How well do first-principles methods describe rock-salt ZrC (Fm-3m)?

### C12
| source | value | notes |
|---|---|---|
| PBE0 | 108 GPa | calculated |
| r²SCANh | 110 GPa | calculated |
| MS2 | 102 GPa | calculated |
| DFT-r2SCAN | 109.1 GPa | calculated |
| WC | 105.4 GPa | calculated |
| DFT-PBE | 103.8 GPa | calculated |
| HSE06+D3 | 105 GPa | calculated |
| DFT-PBEsol | 105.7 GPa | calculated |
| OFR2 | 102 GPa | calculated |
| BEEF-vdW | 101 GPa | calculated |
| r²SCAN0 | 112 GPa | calculated |
| DFT-HSE06 | 109 GPa | calculated |
| B3LYP | 110 GPa | calculated |
| r²SCAN+rVV10 | 108.6 GPa | calculated |
| measured | 98.7 GPa | single crystal, 298 K, carbon-deficient, ZrC0.89 to ZrC0.94 |

### Poisson's ratio
| source | value | notes |
|---|---|---|
| DFT-PBE | 0.205 | calculated |
| optB86b-vdW | 0.207 | calculated |
| PET-OMAD-S (machine-learned potential) | 0.245 | calculated |
| optB88-vdW | 0.207 | calculated |
| SCAN | 0.202 | calculated |
| DFT-HSE06 | 0.195 | calculated |
| LAK | 0.197 | calculated |
| PBE+D3 | 0.205 | calculated |
| r²SCAN+D4 | 0.201 | calculated |
| DFT-r2SCAN | 0.201 | calculated |
| rev-vdW-DF2 | 0.207 | calculated |
| PBE0 | 0.193 | calculated |
| r²SCANh | 0.197 | calculated |
| RPBE | 0.205 | calculated |
| measured | 0.2 | single crystal, 298 K |
| measured | 0.19 | cubic |

### Lattice constant a
| source | value | notes |
|---|---|---|
| DFT-PBEsol | 4.669 Å | calculated |
| revPBE | 4.726 Å | calculated |
| DFT-r2SCAN | 4.712 Å | calculated |
| OFR2 | 4.7 Å | calculated |
| optB86b-vdW | 4.694 Å | calculated |
| vdW-DF2 | 4.792 Å | calculated |
| DFT-HSE06 | 4.691 Å | calculated |
| B3LYP | 4.735 Å | calculated |
| MS2 | 4.697 Å | calculated |
| PBE0 | 4.692 Å | calculated |
| DFT-PBE | 4.71 Å | calculated |
| DFT (LDA) | 4.642 Å | calculated |
| optB88-vdW | 4.711 Å | calculated |
| r²SCAN-L | 4.708 Å | calculated |
| measured | 4.698 Å | B1 (NaCl), MC_x |
| measured | 4.695 Å | NaCl (B1) type |
| measured | 4.698 Å | cubic |

### Volume
| source | value | notes |
|---|---|---|
| DFT-PBEsol | 12.72 Å³/atom | calculated |
| vdW-DF3-opt2 | 12.9 Å³/atom | calculated |
| DFT (LDA) | 12.5 Å³/atom | calculated |
| SevenNet-0 (machine-learned potential) | 13.17 Å³/atom | calculated |
| PBEsol+SOC | 12.74 Å³/atom | calculated |
| DFT-PBE | 13.06 Å³/atom | calculated |
| HSE06+D3 | 12.52 Å³/atom | calculated |
| MS2 | 12.92 Å³/atom | calculated |
| PBE+D3 | 12.76 Å³/atom | calculated |
| MS0 | 13.04 Å³/atom | calculated |
| DFT-r2SCAN | 13.07 Å³/atom | calculated |
| BLYP | 13.52 Å³/atom | calculated |
| PBE0 | 12.91 Å³/atom | calculated |
| DFT-HSE06 | 12.9 Å³/atom | calculated |
| measured | 12.98 Å³/atom | 298 K, diffraction |

### Entropy at 300 K
| source | value | notes |
|---|---|---|
| DFT-r2SCAN | 33.48 J/(K mol ZrC) | calculated |
| DFT-PBE | 34.28 J/(K mol ZrC) | calculated |
| PET-OMAD-S (machine-learned potential) | 34.48 J/(K mol ZrC) | calculated |
| DFT-PBEsol | 32.68 J/(K mol ZrC) | calculated |
| measured | 7.96 cal/(mol K) | standard entropy, single crystal, 298.15 K |
| measured | 33.3 J/(mol K) | standard entropy, 298 K |

### C11
| source | value | notes |
|---|---|---|
| DFT-HSE06 | 495 GPa | calculated |
| rVV10 | 445 GPa | calculated |
| DFT-PBE | 462 GPa | calculated |
| RPBE | 438 GPa | calculated |
| DFT-r2SCAN | 473.4 GPa | calculated |
| DFT-PBEsol | 499 GPa | calculated |
| PBE0 | 500 GPa | calculated |
| DFT (LDA) | 523 GPa | calculated |
| rev-vdW-DF2 | 484 GPa | calculated |
| r²SCAN+D3 | 489 GPa | calculated |
| PET-MAD-S 1.6 (machine-learned potential) | 450.6 GPa | calculated |
| r²SCAN+D3(BJ)-ATM | 482.9 GPa | calculated |
| B3LYP | 451 GPa | calculated |
| vdW-DF3-opt2 | 488 GPa | calculated |
| measured | 472 GPa | rock salt, single crystal |

### Cohesive energy
| source | value | notes |
|---|---|---|
| the RPA on formation and cohesion (on r²SCAN's orbitals) | 7.52 eV/atom | calculated |
| DFT-PBE | 7.89 eV/atom | calculated |
| DFT-r2SCAN | 7.65 eV/atom | calculated |
| r²SCAN+rVV10 | 7.88 eV/atom | calculated |
| the RPA on formation and cohesion (on PBE's orbitals) | 7.45 eV/atom | calculated |
| RPA, on the r²SCAN structure | 7.52 eV/atom | calculated |
| measured | 360 kcal/mol, or 7.81 eV per atom | - |
| measured | 7.93 eV per atom | NaCl type |
| measured | 7.86 eV per atom | NaCl-type |

### C44
| source | value | notes |
|---|---|---|
| r²SCAN+D3(BJ)-ATM | 166.8 GPa | calculated |
| HSEsol | 176 GPa | calculated |
| DFT-PBE | 153.6 GPa | calculated |
| SevenNet-l3i5 (machine-learned potential) | 134.8 GPa | calculated |
| DFT (LDA) | 159 GPa | calculated |
| vdW-DF3-opt2 | 153 GPa | calculated |
| HSE06+D3 | 179 GPa | calculated |
| DFT-HSE06 | 175 GPa | calculated |
| B3LYP | 172 GPa | calculated |
| vdW-DF2 | 146 GPa | calculated |
| DFT-r2SCAN | 165.6 GPa | calculated |
| DFT-PBEsol | 155.7 GPa | calculated |
| PBE0 | 177 GPa | calculated |
| revTPSS | 153 GPa | calculated |
| measured | 160 GPa | roughly, at room temperature, from phonon dispersion curves |

### Longitudinal speed of sound
| source | value | notes |
|---|---|---|
| vdW-DF3-opt2 | 8.28 km/s | calculated |
| DFT-HSE06 | 8.514 km/s | calculated |
| DFT-PBEsol | 8.309 km/s | calculated |
| rVV10 | 8.13 km/s | calculated |
| r²SCAN+D3(BJ)-ATM | 8.419 km/s | calculated |
| WC | 8.324 km/s | calculated |
| DFT-r2SCAN | 8.38 km/s | calculated |
| revPBE+D3 | 8.31 km/s | calculated |
| vdW-DF-cx | 8.3 km/s | calculated |
| DFT-PBE | 8.198 km/s | calculated |
| PET-MAD-S 1.6 (machine-learned potential) | 8.01 km/s | calculated |
| AM05 | 8.299 km/s | calculated |
| DFT (LDA) | 8.396 km/s | calculated |
| rev-vdW-DF2 | 8.26 km/s | calculated |
| measured | 8.24 km/s | 298 K |

### Density
| source | value | notes |
|---|---|---|
| DFT (LDA) | 6.86 g/cm³ | calculated |
| r²SCAN+rVV10 | 6.59 g/cm³ | calculated |
| DFT-r2SCAN | 6.557 g/cm³ | calculated |
| DFT-PBEsol | 6.737 g/cm³ | calculated |
| DFT-PBE | 6.564 g/cm³ | calculated |
| measured | 6730 kg/m³, or 6.73 g/cm³ | - |
| measured | 6.51 g/cm³ | - |
| measured | 6.59 g/cm³ | B1 (NaCl) |